Calculated properties

Calculations on Sr3Ni2Sn4 (C2/m, monoclinic) with r²SCAN yield a stiffness coefficient c44 of 30.1 GPa, a stiffness coefficient c55 of 19.6 GPa, a stiffness coefficient c66 of 32.0 GPa, a stiffness coefficient c15 of 6.8 GPa, a stiffness coefficient c25 of -3.1 GPa and a stiffness coefficient c35 of 1.3 GPa.
With r²SCAN, we obtain for K3TeO3F3 (R3, rhombohedral) a stiffness coefficient c11 of 68.4 GPa, a stiffness coefficient c12 of 33.5 GPa, a stiffness coefficient c13 of 26.1 GPa, a stiffness coefficient c33 of 40.6 GPa, a stiffness coefficient c44 of 20.5 GPa and a stiffness coefficient c14 of -3.5 GPa.
Calculations on Pb2ZrTiO6 (R3, rhombohedral) with r²SCAN yield a stiffness coefficient c15 of 1.3 GPa.
Calculations on LaZn2InAl (I-4m2, tetragonal) with r²SCAN yield a stiffness coefficient c11 of 132 GPa, a stiffness coefficient c12 of 32.1 GPa, a stiffness coefficient c13 of 56.2 GPa, a stiffness coefficient c33 of 124 GPa, a stiffness coefficient c44 of 61.8 GPa and a stiffness coefficient c66 of 51.6 GPa.
Calculations on La2CuAg (P4/mmm, tetragonal) with r²SCAN yield a stiffness coefficient c11 of 73.9 GPa, a stiffness coefficient c12 of 49.8 GPa, a stiffness coefficient c13 of 43.0 GPa, a stiffness coefficient c33 of 59.9 GPa, a stiffness coefficient c44 of 22.0 GPa and a stiffness coefficient c66 of 18.8 GPa.
Calculations on BaEuFe2O5 (P4/mmm, tetragonal) with r2SCAN+U yield a stiffness coefficient c11 of 254 GPa, a stiffness coefficient c12 of 157 GPa, a stiffness coefficient c13 of 71.9 GPa, a stiffness coefficient c33 of 198 GPa, a stiffness coefficient c44 of 68.5 GPa and a stiffness coefficient c66 of 127 GPa.
Calculations on ScMgIn2 (P4/mmm) with r²SCAN yield a stiffness coefficient c11 of 119 GPa, a stiffness coefficient c12 of 29.0 GPa, a stiffness coefficient c13 of 40.6 GPa, a stiffness coefficient c33 of 123 GPa, a stiffness coefficient c44 of 47.7 GPa and a stiffness coefficient c66 of 53.3 GPa.
With r²SCAN, we obtain for Mg8PtAg2 (C2/m, monoclinic) a stiffness coefficient c44 of 37.2 GPa, a stiffness coefficient c55 of 17.7 GPa, a stiffness coefficient c66 of 22.0 GPa, a stiffness coefficient c15 of -7.6 GPa, a stiffness coefficient c25 of -0.2 GPa and a stiffness coefficient c35 of 6.4 GPa.
With r²SCAN, we obtain for La2Ni4Ge3P (P4mm, tetragonal) a stiffness coefficient c11 of 216 GPa, a stiffness coefficient c12 of 68.2 GPa, a stiffness coefficient c13 of 80.6 GPa, a stiffness coefficient c33 of 147 GPa, a stiffness coefficient c44 of 60.1 GPa and a stiffness coefficient c66 of 47.1 GPa.
With r2SCAN+U, we obtain for Co3Se4O10Cl2 (C2/m, monoclinic) a stiffness coefficient c46 of 5.6 GPa.
Calculations on Ti2CoNiPt2Al2 (P-4m2) with r²SCAN yield a stiffness coefficient c11 of 309 GPa, a stiffness coefficient c12 of 97.0 GPa, a stiffness coefficient c13 of 169 GPa, a stiffness coefficient c33 of 233 GPa, a stiffness coefficient c44 of 100 GPa and a stiffness coefficient c66 of 24.2 GPa.
With r2SCAN+rVV10, we obtain for 1T-TiSe2 (P-3m1, trigonal) a stiffness coefficient c11 of 119 GPa, a stiffness coefficient c12 of 26.6 GPa, a stiffness coefficient c13 of 13.0 GPa, a stiffness coefficient c33 of 38.4 GPa, a stiffness coefficient c44 of 13.7 GPa and a stiffness coefficient c14 of -4.2 GPa. When it is measured, the C11 is 120 GPa, the C12 is 42 GPa (trigonal, single crystal, inelastic neutron scattering), the C33 is 39 GPa (trigonal, single crystal, inelastic neutron scattering) and the C44 is 14.3 GPa.
With r²SCAN, we obtain for Rh5Ga2As (Pbam, orthorhombic) a stiffness coefficient c44 of 95.8 GPa, a stiffness coefficient c55 of 104 GPa and a stiffness coefficient c66 of 66.1 GPa.
With r²SCAN, we obtain for Sc4CSe3 (Cmmm, orthorhombic) a stiffness coefficient c11 of 177 GPa, a stiffness coefficient c12 of 60.2 GPa, a stiffness coefficient c13 of 69.0 GPa, a stiffness coefficient c22 of 184 GPa, a stiffness coefficient c23 of 37.5 GPa and a stiffness coefficient c33 of 199 GPa.
With r2SCAN+U, we obtain for Ba3ZnMo2O9 (C2, monoclinic) a stiffness coefficient c46 of -15.3 GPa.
Calculations on BaSnBi2 (Cmcm, orthorhombic) with r2SCAN+rVV10 yield a stiffness coefficient c11 of 43.5 GPa, a stiffness coefficient c12 of 30.4 GPa, a stiffness coefficient c13 of 37.6 GPa, a stiffness coefficient c22 of 58.7 GPa, a stiffness coefficient c23 of 28.3 GPa and a stiffness coefficient c33 of 54.5 GPa.
Calculations on Ag4TeSe2 (P1, triclinic) with r²SCAN yield a stiffness coefficient c24 of -2.7 GPa, a stiffness coefficient c25 of 2.2 GPa, a stiffness coefficient c26 of -1.5 GPa, a stiffness coefficient c34 of -6.0 GPa, a stiffness coefficient c35 of 1.6 GPa and a stiffness coefficient c36 of 5.0 GPa.
With r2SCAN+U+rVV10, we obtain for C14H28CoN2O12 (P-1, triclinic) a stiffness coefficient c24 of 2.1 GPa, a stiffness coefficient c25 of -1.5 GPa, a stiffness coefficient c26 of 3.8 GPa, a stiffness coefficient c34 of -4.2 GPa, a stiffness coefficient c35 of 5.3 GPa and a stiffness coefficient c36 of 1.0 GPa.
With r²SCAN, we obtain for BaRh2Sn (R-3m, rhombohedral) a stiffness coefficient c11 of 150 GPa, a stiffness coefficient c12 of 64.7 GPa, a stiffness coefficient c13 of 23.8 GPa, a stiffness coefficient c33 of 89.3 GPa, a stiffness coefficient c44 of 14.3 GPa and a stiffness coefficient c14 of -2.7 GPa.
Calculations on Ni4Pt5 (P1, triclinic) with r²SCAN yield a stiffness coefficient c24 of 8.1 GPa, a stiffness coefficient c25 of 5.0 GPa, a stiffness coefficient c26 of 1.1 GPa, a stiffness coefficient c34 of -5.7 GPa, a stiffness coefficient c35 of -23.9 GPa and a stiffness coefficient c36 of -23.1 GPa.
Calculations on BaVF4 (Cmcm, orthorhombic) with r2SCAN+U yield a stiffness coefficient c44 of 14.0 GPa, a stiffness coefficient c55 of 33.7 GPa and a stiffness coefficient c66 of 10.3 GPa.
Calculations on La2CoPdO6 (P2_1/c, monoclinic) with r2SCAN+U yield a stiffness coefficient c11 of 248 GPa, a stiffness coefficient c12 of 136 GPa, a stiffness coefficient c13 of 135 GPa, a stiffness coefficient c22 of 195 GPa, a stiffness coefficient c23 of 120 GPa and a stiffness coefficient c33 of 252 GPa.
With r²SCAN, we obtain for Pd5Al (Pnma) a stiffness coefficient c11 of 271 GPa, a stiffness coefficient c12 of 158 GPa, a stiffness coefficient c13 of 105 GPa, a stiffness coefficient c22 of 228 GPa, a stiffness coefficient c23 of 152 GPa and a stiffness coefficient c33 of 274 GPa.
Calculations on TlBr2 (Pnna, orthorhombic) with r2SCAN+rVV10 yield a stiffness coefficient c44 of 4.9 GPa, a stiffness coefficient c55 of 3.6 GPa and a stiffness coefficient c66 of 8.0 GPa.
Calculations on Mg8CuZn4 (I4/m, tetragonal) with r²SCAN yield a stiffness coefficient c11 of 74.4 GPa, a stiffness coefficient c12 of 33.0 GPa, a stiffness coefficient c13 of 37.2 GPa, a stiffness coefficient c33 of 81.8 GPa, a stiffness coefficient c44 of 30.7 GPa and a stiffness coefficient c66 of 13.7 GPa.
With r²SCAN, we obtain for CaVO2(PO4) (P2_1/c, monoclinic) a stiffness coefficient c44 of 58.4 GPa, a stiffness coefficient c55 of 25.0 GPa, a stiffness coefficient c66 of 46.9 GPa, a stiffness coefficient c15 of 7.2 GPa, a stiffness coefficient c25 of -13.1 GPa and a stiffness coefficient c35 of 5.1 GPa.
With r2SCAN+rVV10, we obtain for Bi3Se4Br (C2/m) a stiffness coefficient c44 of 9.6 GPa, a stiffness coefficient c55 of 15.7 GPa, a stiffness coefficient c66 of 17.3 GPa, a stiffness coefficient c15 of -6.6 GPa, a stiffness coefficient c25 of -1.6 GPa and a stiffness coefficient c35 of -3.5 GPa.
Calculations on CuGa2AsSe2 (Cmc2_1, orthorhombic) with r²SCAN yield a stiffness coefficient c44 of 24.6 GPa, a stiffness coefficient c55 of 26.1 GPa and a stiffness coefficient c66 of 32.9 GPa.
Calculations on VSbS2 (C2/c) with r²SCAN yield a stiffness coefficient c11 of 190 GPa, a stiffness coefficient c12 of 33.3 GPa, a stiffness coefficient c13 of 50.4 GPa, a stiffness coefficient c22 of 122 GPa, a stiffness coefficient c23 of 32.3 GPa and a stiffness coefficient c33 of 108 GPa.
Calculations on LaW2B6 (Immm, orthorhombic) with r²SCAN yield a stiffness coefficient c44 of 197 GPa, a stiffness coefficient c55 of 195 GPa and a stiffness coefficient c66 of 226 GPa.
With r²SCAN, we obtain for Er2Cu2O5 (Pna21) a stiffness coefficient c11 of 235 GPa, a stiffness coefficient c12 of 80.5 GPa, a stiffness coefficient c13 of 116 GPa, a stiffness coefficient c22 of 210 GPa, a stiffness coefficient c23 of 90.5 GPa and a stiffness coefficient c33 of 233 GPa.
Calculations on Na4(AsO4)(OH) (Pnma, orthorhombic) with r²SCAN yield a stiffness coefficient c44 of 33.4 GPa, a stiffness coefficient c55 of 23.6 GPa and a stiffness coefficient c66 of 33.4 GPa.